DFT results

Formula	Symmetry	measured	Method	Result
Cs3HgMn2Cl9	R-3m	-	DFT-HSE06	sizes of the largest moments within atomic spheres (Mn) 4.48 μB
Cs4(O2)F3	C2/c	-	DFT-HSE06	sizes of the largest moments within atomic spheres (O) 0.31 μB
KLiMoCl6	Cc	-	DFT-HSE06	sizes of the largest moments within atomic spheres (Mo) 1.39 μB
Li6MnFe(CO3)2(PO4)2	Pm	-	DFT-HSE06	sizes of the largest moments within atomic spheres (Mn) 4.16 μB; sizes of the largest moments within atomic spheres (Fe) 3.44 μB
CsMoH2Br8	P-1	-	DFT-HSE06	sizes of the largest moments within atomic spheres (Mo) 0.80 μB
MnSn2F6	P-3m1	-	DFT-HSE06	sizes of the largest moments within atomic spheres (Mn) 4.29 μB
CoFe2(PO4)3	R-3c	-	DFT-HSE06	sizes of the largest moments within atomic spheres (Fe) 4.01 μB; sizes of the largest moments within atomic spheres (Co) 3.17 μB
K3Be2F8	R-3m	-	DFT-HSE06	sizes of the largest moments within atomic spheres (F) 0.17 μB
CoTi2O5	C2/c	-	DFT-HSE06	sizes of the largest moments within atomic spheres (Co) 2.63 μB
AgBiFe2O6(O2)	P1	-	DFT-HSE06	sizes of the largest moments within atomic spheres (Fe) 3.86 μB; sizes of the largest moments within atomic spheres (O) 0.35 μB
MnCrSb2O8	Cmmm	-	DFT-HSE06	sizes of the largest moments within atomic spheres (Mn) 3.38 μB; sizes of the largest moments within atomic spheres (Cr) 2.45 μB
Sr2CoO3Cl	P21/m	Sr2CoO3Cl (P4/nmm): ordered moment 2.82 μB (for Co, 3 K, neutron powder diffraction)	DFT-HSE06	sizes of the largest moments within atomic spheres (Co) 2.88 μB; sizes of the largest moments within atomic spheres (O) 0.26 μB